Researchers measured PbS2O3 (Pbca, 48 atoms per cell, 293 K, diffraction) and found that its volume of the unit cell is 800.7 Å³.

When Mo2B (CuAl2 type, I4/mcm, Z = 4) is measured, the volume of the unit cell is 145.5 Å³.

Researchers measured MoSi2 (C11b, I4/mmm, Z = 2) and found that its volume of the unit cell is 80.58 Å³.

Researchers measured HoAu4 (I4/m, Z = 2, diffraction) and found that its volume of the unit cell is 184.8 Å³.

When NaUF6 (R-3, hexagonal axes, 24 atoms per cell, single crystal, 100 K, single-crystal X-ray diffraction) is measured, the volume of the unit cell is 399.1 Å³.

When GaN (F-43m, Z = 4) is measured, the volume of the unit cell is 90.52 Å³.

When SmSI (rhombohedral, R-3m, hexagonal axes, Z = 6, single crystal, X-ray diffraction) is measured, the volume of the unit cell is 583.5 Å³.